compound; symmetry; case; theory; αV/3 (300 K) [10⁻⁶/K]; Grüneisen constant γ at 300 K; Cp(300 K) [J/(mol K)]; standard entropy at 298.15 K [J/(mol K)]; experiment
B1 SrO; -; -; DFT (LDA); 11.23; 1.553; 45.28; 53.04; linear thermal expansion coefficient = 13.9 10⁻⁶/K (293 to 1473 K), Grüneisen parameter = 1.733 (rock salt, 296 K, thermodynamic, from expansion, bulk modulus and heat capacity), heat capacity = 45.41 J/(mol K) (298.15 K), standard entropy = 55.5 J/(mol K) (cubic, 298 K)
Au; Fm-3m; -; DFT-PBEsol; 14.65; 3.192; 25.74; 48.11; linear thermal expansion coefficient = 14.2 10⁻⁶/K (annealed), Grüneisen parameter = 3.1 (close-packed), heat capacity = 25.2 J/(mol K) (fcc, 293 K), standard entropy = 47.4 J/(mol K) (298.15 K, evaluated compilation)
rock-salt CdO; -; -; DFT-PBEsol; 12.81; 1.972; 45.74; 57.02; linear thermal expansion coefficient = 14.33 10⁻⁶/K (305 to 1005 K), heat capacity = 43.43 J/(mol K), standard entropy = 54.8 J/(mol K) (monteponite, 298.15 K)
rock-salt SnSb; -; -; DFT-PBEsol; 16.55; 2.023; 51.20; 95.92; SnSb (phase not stated): linear thermal expansion coefficient = 15.8 10⁻⁶/K (298 K)
rock-salt ZrN; -; 2.5 GPa; DFT-PBEsol; 5.872; 1.768; 39.80; 37.30; "ZrN (Fm-3m) at ambient pressure: linear thermal expansion coefficient = 7.24 10⁻⁶/K (293 to 1373 K, 4.4% porosity), standard entropy = 38.9 J/(mol K) (298 K); ZrN (rock salt, Fm-3m) at ambient pressure: heat capacity = 39.6 J/(mol K)"
BN; F-43m; -; DFT-PBE; 1.752; 0.856; 16.516; 6.734; "linear thermal expansion coefficient = 1.15 10⁻⁶/K (300 K, handbook value), heat capacity = 14.9 J/(mol K) (zincblende, 300 K); BN (phase not stated): standard entropy = 3.54 cal/(mol K) (298 K)"
ordered Zr₀.₅Ti₀.₅C; P4/mmm, #123; -; PET-OMAD-S (machine-learned potential); 8.097; 2.016; 37.60; 31.60; -
B2 RhIn; -; -; DFT-PBE; 13.06; 2.481; 50.36; 77.92; -
Ca1 Ga1 H1 Sn1; P3m1, #156; -; PET-OMAD-S (machine-learned potential); 16.13; 1.176; 83.00; 124.04; -
ordered Na₀.₅Li₁.₅Te; Pn3̄m, #224; -; PET-OMAD-S (machine-learned potential); 23.21; 1.143; 71.61; 105.84; -
rock-salt RbCl; -; -; DFT-PBEsol; 37.23; 1.605; 51.64; 95.08; linear thermal expansion coefficient = 36 10⁻⁶/K (293 K), Grüneisen parameter = 1.53 (298.15 K, thermodynamic), heat capacity = 52.38 J/(mol K) (298 K), standard entropy = 96 J/(mol K) (cubic, 298 K)
Be1 Se4 Zn3; P4̄3m, #215; -; PET-OMAD-S (machine-learned potential); 7.788; 0.838; 183.52; 259.28; -